compound; symmetry; case; lab value; functional; remark; result
La3ScS6; Pnnm; -; -; DFT-r2SCAN; -; "phonon entropy Sph(50 K) 28 J/(mol K); phonon entropy Sph(100 K) 97 J/(mol K); phonon entropy Sph(200 K) 224 J/(mol K); phonon entropy Sph(298 K) 313 J/(mol K); phonon entropy Sph(600 K) 481 J/(mol K); phonon entropy Sph(1000 K) 607 J/(mol K)"
chalcopyrite BeSiAs2; I-42d; -; -; PET-OMAD-S (machine-learned potential); -; "coefficient of linear expansion at 300 K averaged over the three principal axes 4.734 ×10⁻⁶ K⁻¹; thermodynamic Grüneisen parameter γth at 300 K 0.599; heat capacity Cp at 300 K 82.12 J/(mol K); S_298.15 94.64 J/(mol K)"
Au2Cr2O7; C2/m; -; -; PBEsol+DMFT; -; Sommerfeld parameter γ 17.91 mJ/(mol K²)
tetragonal Ni4Ta3; I4/mmm; -1% [100] uniaxial strain; -; PBEsol+DMFT; -; Sommerfeld parameter γ 9.471 mJ/(mol K²)
Sc2HfPt3Ge3; Amm2; -; -; DFT-r2SCAN; -; "energy above the convex hull 85 meV/atom; atomization energy per atom 5.83 eV/atom; DOS(EF) 0.59 per eV per atom; bare Sommerfeld coefficient 12.60 mJ/(mol K²); volumetric mass density 11.65 g/cm^3; formation energy per atom including spin-orbit coupling -1.024 eV/atom"
monoclinic Ag3GeP7; P2_1/m; -; -; DFT-r2SCAN; -; "constant-volume heat capacity (Cv, 50 K) 68 J/(mol K); constant-volume heat capacity (Cv, 100 K) 135 J/(mol K); constant-volume heat capacity (Cv, 200 K) 210 J/(mol K); constant-volume heat capacity (Cv, 298 K) 240 J/(mol K); constant-volume heat capacity (Cv, 600 K) 265 J/(mol K); constant-volume heat capacity (Cv, 1000 K) 271 J/(mol K)"
cubic AlCo2Ta; Fm-3m; -1.5% isotropic strain within the (001) plane; -; PBEsol+DMFT; -; Sommerfeld parameter γ 21.448 mJ/(mol K²)
tetragonal Ga2AgLiTe4; I-4; -; -; r2SCAN+rVV10; -; "phonon entropy Sph(50 K) 64.0 J/(mol K); phonon entropy Sph(100 K) 141.6 J/(mol K); phonon entropy Sph(200 K) 253.6 J/(mol K); phonon entropy Sph(298 K) 327.2 J/(mol K); phonon entropy Sph(600 K) 462.4 J/(mol K); phonon entropy Sph(1000 K) 564.0 J/(mol K)"
hexagonal In4Pd2Sc3; P-6; -; -; DFT-r2SCAN; -; "energy above the convex hull 0.0 meV/atom; atomization energy per atom 4.04 eV/atom; DOS(EF) 0.26 per eV per atom; bare Sommerfeld coefficient 5.58 mJ/(mol K²); volumetric mass density 7.30 g/cm^3"
monoclinic Ga2NiGeO6; C2/c; -; -; r2SCAN+U; -; "constant-volume heat capacity (Cv, 50 K) 17 J/(mol K); constant-volume heat capacity (Cv, 100 K) 63 J/(mol K); constant-volume heat capacity (Cv, 200 K) 137 J/(mol K); constant-volume heat capacity (Cv, 298 K) 181 J/(mol K); constant-volume heat capacity (Cv, 600 K) 227 J/(mol K); constant-volume heat capacity (Cv, 1000 K) 241 J/(mol K)"
monoclinic Pt2BaSb2; C2/m; -; Pt2BaSb2 (monoclinic variant of CaBe2Ge2 type, C2/m): Sommerfeld coefficient = 8.6 mJ/(mol K²) (polycrystal); r2SCAN+rVV10; -; "energy above the convex hull 41 meV/atom; atomization energy per atom 4.87 eV/atom; DOS(EF) 0.49 per eV per atom; bare Sommerfeld coefficient 5.80 mJ/(mol K²); volumetric mass density 10.19 g/cm^3; formation energy per atom including spin-orbit coupling -0.823 eV/atom"
ZrCoGe; P4/nmm; (001) surface, 6.4 Å film; -; PBEsol+DMFT; -; Sommerfeld parameter γ 11.502 mJ/(mol K²)
hexagonal Ru3LaSi2; P6/mmm; -; -; DFT-r2SCAN; -; "energy above the convex hull 94 meV/atom; atomization energy per atom 6.05 eV/atom; DOS(EF) 0.26 per eV per atom; bare Sommerfeld coefficient 3.60 mJ/(mol K²); volumetric mass density 8.27 g/cm^3"
trigonal VWS3Se; P3m1; +1.5% isotropic strain within the (0001) plane; -; PBEsol+DMFT; -; Sommerfeld parameter γ 13.428 mJ/(mol K²)
ScTi5N4; C2/m; -; -; r2SCAN, harmonic, at constant volume; -; harmonic heat capacity CV at 298 K (r2SCAN) 188 J/(mol K)
orthorhombic Ga2CoPr; Cmmm; -; -; r2SCAN+DMFT at 600 K with a fixed double counting; 4f levels left out; "magnetic-ion character at the poorer band edge in DMFT, set to 0 if gapless or if a wide band determines the gap 0.00 %; electronic heat capacity coefficient by DMFT 10.0 mJ/(mol K²)"
rhombohedral AlCdAsTe; R3m; -; -; PET-OMAD-S (machine-learned potential); -; S_298.15 150.60 J/(mol K)
tetragonal ZnLa2As4; I-4m2; -; -; DFT-r2SCAN; -; "energy above the convex hull 66 meV/atom; atomization energy per atom 4.05 eV/atom; DOS(EF) 0.30 per eV per atom; bare Sommerfeld coefficient 5.04 mJ/(mol K²); volumetric mass density 6.38 g/cm^3"
V2WFe; Fm-3m; -; -; PBEsol+DMFT; -; Sommerfeld parameter γ 5.512 mJ/(mol K²)
MgAgAl3; P-1; -; -; DFT-r2SCAN; -; "energy above the convex hull 109 meV/atom; atomization energy per atom 3.05 eV/atom; DOS(EF) 0.32 per eV per atom; bare Sommerfeld coefficient 3.80 mJ/(mol K²); volumetric mass density 3.97 g/cm^3"
Ni2Pt3Zn; P4/mmm; -; -; DFT-r2SCAN; -; "energy above the convex hull 19 meV/atom; atomization energy per atom 4.92 eV/atom; DOS(EF) 0.75 per eV per atom; bare Sommerfeld coefficient 10.62 mJ/(mol K²); volumetric mass density 15.77 g/cm^3; formation energy per atom including spin-orbit coupling -0.262 eV/atom"
tetragonal CoTa2; I4/mcm; -3% isotropic strain within the (001) plane; -; PBEsol+DMFT; -; Sommerfeld parameter γ 6.573 mJ/(mol K²)
VNbO4; Cmm2; (100) surface, 6.6 Å film; -; PBEsol+DMFT; -; Sommerfeld parameter γ 42.678 mJ/(mol K²)
tetragonal In8MgCa2; P4/mmm; -; -; DFT-r2SCAN; -; "energy above the convex hull 51 meV/atom; atomization energy per atom 2.58 eV/atom; DOS(EF) 0.43 per eV per atom; bare Sommerfeld coefficient 11.2 mJ/(mol K²); volumetric mass density 5.91 g/cm^3"
rhombohedral BiAg7Se6; R3; -; -; DFT-r2SCAN; -; "energy above the convex hull 88 meV/atom; atomization energy per atom 2.77 eV/atom; DOS(EF) 0.65 per eV per atom; bare Sommerfeld coefficient 21.6 mJ/(mol K²); volumetric mass density 7.18 g/cm^3; formation energy per atom including spin-orbit coupling -0.074 eV/atom"
SrSnV2O8; C2/c; -; -; DFT-r2SCAN; -; "phonon entropy Sph(50 K) 20 J/(mol K); phonon entropy Sph(100 K) 68 J/(mol K); phonon entropy Sph(200 K) 166 J/(mol K); phonon entropy Sph(298 K) 245 J/(mol K); phonon entropy Sph(600 K) 419 J/(mol K); phonon entropy Sph(1000 K) 562 J/(mol K)"
La2ZnIn3; Fmmm; -; -; DFT-r2SCAN; -; "energy above the convex hull 26 meV/atom; atomization energy per atom 3.36 eV/atom; DOS(EF) 0.62 per eV per atom; bare Sommerfeld coefficient 8.70 mJ/(mol K²); volumetric mass density 6.98 g/cm^3"
tetragonal AgNiZr; P4/nmm; -; -; DFT-r2SCAN; -; "energy above the convex hull 63 meV/atom; atomization energy per atom 4.65 eV/atom; DOS(EF) 0.35 per eV per atom; bare Sommerfeld coefficient 2.46 mJ/(mol K²); volumetric mass density 8.60 g/cm^3"
hexagonal Ga6Pd4La; P-6m2; -; -; DFT-r2SCAN; -; "energy above the convex hull 55 meV/atom; atomization energy per atom 4.07 eV/atom; DOS(EF) 0.34 per eV per atom; bare Sommerfeld coefficient 8.9 mJ/(mol K²); volumetric mass density 8.60 g/cm^3"
orthorhombic IrCo5Hf6; Immm; -; -; DFT-r2SCAN; -; "energy above the convex hull 0.0 meV/atom; atomization energy per atom 6.28 eV/atom; DOS(EF) 0.42 per eV per atom; bare Sommerfeld coefficient 11.8 mJ/(mol K²); volumetric mass density 13.28 g/cm^3; formation energy per atom including spin-orbit coupling -0.542 eV/atom"
tetragonal TiSc4O4; I4/m; -; -; PBEsol+DMFT; -; Sommerfeld parameter γ 19.341 mJ/(mol K²)
monoclinic aluminum niobate (AlNbO4); C2/m; -; heat capacity = 98.88 J/(mol K) (polycrystal, 273 K, DSC); r2SCAN, quasi-harmonic to first order, at constant pressure, with the electrons' part, if any; -; r2SCAN-calculated heat capacity Cp at 300 K 105.6 J/(mol K)